First-principles data

Hole transport in Ag2 Be1 Se4 Sn1 (I-42m) was studied in HSE06 + SOC, where its Seebeck coefficient at 300 K (doping 1e+18 per cm³) equals 405 μV/K, its Seebeck coefficient at 300 K (doping 1e+19 per cm³) equals 244 μV/K, its Seebeck coefficient at 300 K (doping 1e+20 per cm³) equals 146 μV/K and its Seebeck coefficient at 300 K (doping 1e+21 per cm³) equals 67 μV/K.

Lu5 Tl3 (P63/mcm) was studied in r2SCAN meta-GGA, where its resistivity times mean free path along worst axis equals 30.3 ×10⁻¹⁶ Ω m².

Within r2SCAN meta-GGA, TlPTeO5 (P-1) is found to have a volume of 16.7 Å³ per atom.

Within r2SCAN meta-GGA, YIn5 (Cmmm) is found to have a width of hyperbolic range of 0.00 eV and a mean interband ε2 from 800 to 2500 nm of 76.

Within r²SCAN with HSE06 band edges, the H interstitial (H_i) in Mg1 O2 Zn1 (P3m1) (in the growth limit that most favours this defect) (remark: further charges may be stable) is found to have a formation energy with Fermi level in mid gap of 0.82 eV.

K1 La1 Mg1 S3 (Pnma) was studied in HSE06 hybrid DFT, where its calculated least direct gap equals 3.70 eV and its calculated band gap with spin-orbit coupling equals 3.61 eV.

Within r2SCAN meta-GGA, S2 Se1 Th3 (P-6m2) is found to have an energy of formation of -1.76 eV per atom.

Within r2SCAN meta-GGA, Ge5 Mg1 Se4 Te2 (Pmm2) is found to have an energy of formation of -0.06 eV per atom.

Within r²SCAN+U, O7 P2 V1 Zn1 (P-1) is found to have an electron mass (at 18° from b) of 0.49 m_e, an electron mass (at 10° from [1−11]) of 0.50 m_e and an electron mass (at 10° from [10−1]) of 0.66 m_e.

Ba3 Co1 F1 N2 (P4/mmm) was studied in r2SCAN meta-GGA, where its states at the Fermi level per eV per atom of its element (Ba 5d) equals 0.24, its states at the Fermi level per eV per atom of its element (Co 3d) equals 1.33, its states at the Fermi level per eV per atom of its element (N 2p) equals 0.044 and its states at the Fermi level per eV per atom of its element (F 2p) equals 0.005.

Within r²SCAN+rVV10, the Rh (001)–C (0001) (graphite type) interface is found to have a spacing of 1.94 Å.

Within r2SCAN meta-GGA, MgZn6Ga2 (Immm) is found to have a mean Bader charge (Mg) of 1.57 e, a mean Bader charge (Zn) of -0.26 e and a mean Bader charge (Ga) of -0.01 e.

Si1 Ti2 (P4/nmm) was studied in PET-MAD-S 1.6 (machine-learned potential), where its energy of formation equals -0.67 eV per atom.

An Al substitutional on Ga (Al_Ga) in Ga2 In3 N5 (I-4m2) (1 of 10 replaced) was studied in PBE0, where its calculated widest gap near the Fermi level equals 1.849 eV and its calculated gap between filled and empty levels equals 1.849 eV.

N6 Si1 W3 (P63/mcm) was studied in r2SCAN meta-GGA, where its density equals 10.52 g/cm³, its energy above competing phases equals 291 meV/atom, its cohesive energy equals 6.18 eV/atom and its states at Fermi level equals 0.11 per eV per atom.

Within r2SCAN meta-GGA, Pt7Cu (Fm-3m) is found to have a calculated band gap with spin-orbit coupling of 0.00 eV.

Within r2SCAN meta-GGA, Au5 Cu2 Pd4 (C2/m) is found to have a plasma frequency of 5.68 eV, a rms Fermi velocity of 6.91 ×10⁵ m/s, a resistivity times mean free path of 11.4 ×10⁻¹⁶ Ω m², a lowest plasma frequency of 5.23 eV, a highest plasma frequency of 6.40 eV and a resistivity times mean free path along best axis of 8.37 ×10⁻¹⁶ Ω m².

Al1 Pd2 Zn6 (C2/m) was studied in r2SCAN meta-GGA, where its plasma frequency equals 6.43 eV, its rms Fermi velocity equals 8.87 ×10⁵ m/s, its resistivity times mean free path equals 11.7 ×10⁻¹⁶ Ω m², its lowest plasma frequency equals 6.03 eV, its highest plasma frequency equals 6.77 eV and its resistivity times mean free path along best axis equals 10.9 ×10⁻¹⁶ Ω m².

A (010)-oriented surface of As1 Pt1 Sb1 (Pbca) was studied in r²SCAN+rVV10, where its surface energy equals 1.19 J/m².

F vacancy in Na5Nd4Si4O16F (I-4) (in the growth that favours it most) was studied in r²SCAN with HSE06 band edges (remark: further charges may be stable), where its formation energy with Fermi level at valence band top (charge +1) equals -4.20 eV, its formation energy with Fermi level at valence band top (charge 0) equals 0.74 eV and its formation energy with Fermi level at valence band top (charge -1) equals 6.48 eV.

P on C's site next to Si on C's site in C (Fd-3m) was studied in HSE06 hybrid DFT (remark: the host may rearrange around P_C–Si_C(-3)), where its transition level above valence band (-1/-3) equals 5.11 eV and its transition level below conduction band (-1/-3) equals 0.20 eV.

In the lab, NaMnPO4 (Pnma) shows a volume of 11.46 Å³/atom (diffraction). Within r²SCAN+U, sodium manganese phosphate (Cmcm) is found to have a volume of 11.4 Å³ per atom.

Within HSE06, on the structure from HSEsol, of the electrons alone, at long wavelengths, InAl3Te4 (P63mc) is found to have a refractive index in HSE06 of 2.673 and a birefringence in HSE06 of 0.355.

Within r2SCAN meta-GGA, Ge4 Mn4 Ti3 (Immm) is found to have a states at the Fermi level per eV per atom of its element (Ti 3d) of 0.77, a states at the Fermi level per eV per atom of its element (Mn 3d) of 0.64, a states at the Fermi level per eV per atom of its element (Ge 4s) of 0.010 and a states at the Fermi level per eV per atom of its element (Ge 4p) of 0.19.

Within r²SCAN with HSE06 band edges, a vacant Sr site (Va_Sr) in Ba1 Mg1 O8 Si2 Sr2 (P-3m1) (remark: further charges may be stable) is found to have a zero phonon line (electron capture at charge -1) of 4.99 eV, a relaxation energy (electron capture at charge -1) of 1.59 eV, a mean phonon energy (electron capture at charge -1) of 69 meV, a lower bound on the Huang Rhys factor (electron capture at charge -1) of 22.9, a classical barrier to nonradiative capture (electron capture at charge -1) of 1.82 eV and an emission peak if radiative (electron capture at charge -1) of 3.40 eV.

Within r2SCAN meta-GGA, B1 La1 O6 W1 (P21) is found to have an elastic constant (C11) of 179 GPa, an elastic constant (C12) of 87.0 GPa, an elastic constant (C13) of 87.9 GPa, an elastic constant (C22) of 162 GPa, an elastic constant (C23) of 78.7 GPa and an elastic constant (C33) of 173 GPa.

Within MS1, SnS (P63/mmc) (at 1.5 GPa) is found to have a density of states within about 0.2 eV of the Fermi level of 0.168 states/eV per atom, a mean Fermi velocity of 6.060 10⁵ m/s and an enthalpy relative to the rocksalt structure of 81.23 meV/atom.

Within MS-PBEl, a neutral vacant In site (Va_In) (next to 6 In and 8 Pd) in In4 Ir1 Pd3 (P4/mmm) (32-atom supercell, elemental reference states) (remark: doubtful: it includes the strain energy of another functional's geometry) is found to have a defect formation energy of 1.54 eV.

Ag1 Cd1 Na1 O4 Si1 (I-4) was studied in HSE06 hybrid DFT, where its lowest optical phonon at the zone centre (negative if imaginary) equals 58.22 cm⁻¹.

Within r²SCAN+rVV10, (H3O)HSO4 (P21/c) is found to have an elastic constant (C44) of 20.9 GPa, an elastic constant (C55) of 11.1 GPa, an elastic constant (C66) of 7.2 GPa, an elastic constant (C15) of 8.5 GPa, an elastic constant (C25) of -1.8 GPa and an elastic constant (C35) of -2.0 GPa.

RbBiSiS4 (P21/c) was studied in HSE06 hybrid DFT, where its calculated band gap equals 2.80 eV.

barium germanate (R-3) ((11-20) plane strained biaxially by +1%) was studied in r2SCAN meta-GGA, where its static permittivity equals 15.0.